With r2SCAN, we obtain for Mn<sub>4</sub>NbPt in F-43m an ε″ (interband, 0.5 eV) of 60, an ε″ (interband, 0.75 eV) of 47, an ε″ (interband, 1 eV) of 51, an ε″ (interband, 1.25 eV) of 45, an ε″ (interband, 1.5 eV) of 38 and an ε″ (interband, 2 eV) of 33.
Calculations on a N dopant on an O site in Hf<sub>3</sub>O<sub>12</sub>SnSr<sub>4</sub> in P-1 (site 2i at 0.22 0.28 0.46) with r²SCAN with HSE06 band edges yield a zero-phonon line (ZPL) for electron capture at q = 0 of 3.68 eV, a reorganization energy for electron capture by the q = 0 defect of 1.21 eV, an average phonon energy for electron capture in charge state 0 of 52 meV, a lower bound on the HR factor for electron capture at charge 0 of 23.2 and a PL band maximum ħω_max for radiative capture of a CBM electron in charge state 0 of 2.47 eV.
With r2SCAN, we obtain for a τ1-Al<sub>3</sub>Fe<sub>3</sub>Si<sub>2</sub>(010) slab (Fe<sub>2</sub>Si termination above Si) an E<sub>vac</sub> − E<sub>F</sub> of 4.76 eV.
With BEEF-vdW, we obtain for Ba2SrRuS6 in I4/m (remark: doubtful: the average over energy may be far from the value at the Fermi level itself, and can even change the other way) an electronic DOS in a window of about ±0.2 eV centered on the Fermi energy of 0.544 states/eV per atom.
With HSE06, we obtain for LiLuSe<sub>2</sub> in R-3m a calculated E<sub>g</sub>^dir of 3.88 eV, a calculated E<sub>g</sub> (with SOC) of 2.37 eV and a calculated lowest direct bandgap including spin-orbit interaction of 3.77 eV.
Calculations on Ag<sub>4</sub>Ge<sub>2</sub>Sr in Cmmm with r2SCAN yield a real relative permittivity (n² − k²) at 633 nm of -5.7 and an ε″(633 nm) of 10.
Calculations on Ca<sub>2</sub>Cl<sub>2</sub>FH in P-4m2 with PBEsol yield an enthalpy of formation of -2.41 eV/atom.
With r²SCAN+rVV10, we obtain for Pm-3m Ti<sub>3</sub>AlC(100) grown on Pnma SrCaSi(001) a closest atomic contact across the interface of 2.48 Å and an interface dipole barrier of 2.18 eV.
With r2SCAN, we obtain for Au<sub>5</sub>FeMnPt in Pmm2 an electronic DOS in a window of about ±0.2 eV centered on the Fermi energy of 0.416 states/eV per atom, a DOS spin polarization near E<sub>F</sub> of -32.08 %, a G<sub>VRH</sub> of 27.44 GPa, a Young's modulus (Voigt–Reuss–Hill average) of 77.64 GPa, a maximum atom-resolved spin moment of 4.280 Bohr magnetons and a ν<sub>VRH</sub> of 0.415.
With r2SCAN, we obtain for TlNp(SO4)2 in C2/m an average volume per atom of 16.1 Å³ per atom.
With r2SCAN, we obtain for Al<sub>2</sub>Ba in C2/m an enthalpy of formation of -0.29 eV/atom.
With MACE-MPA-0 (machine-learned potential), we obtain for AlIrRuTa in R3m an average volume per atom of 14.8 Å³ per atom.
With r2SCAN, we obtain for HgSiF6 in R-3 an ab-plane hole mass of 3.4 mₑ and a m<sub>h</sub>* along c of 3.6 mₑ.
Calculations on F-43m ZnSe(100) on I-42d ZnSiAs2(100), fit 3 with r²SCAN+rVV10 yield an interfacial work of separation of 2.41 J/m² and a minimum atom–atom separation across the interface of 2.37 Å.
With r2SCAN, we obtain for a Co<sub>3</sub>CuPt<sub>4</sub>(110) slab in P4/mmm (9.5 Å film) a nearest-neighbor distance averaged over all atoms of 2.614 Å, a geometric slab thickness excluding atomic radii of 7.684 Å and a closest atom–atom distance of 2.585 Å.
In experiments on Ba2BiFeS5 (Pnma), the volume is 26.52 Å³/atom (293 K, diffraction). Calculations on Ba<sub>2</sub>BiFeS<sub>5</sub> in Pnma with r²SCAN+rVV10 yield an average volume per atom of 26.4 Å³ per atom.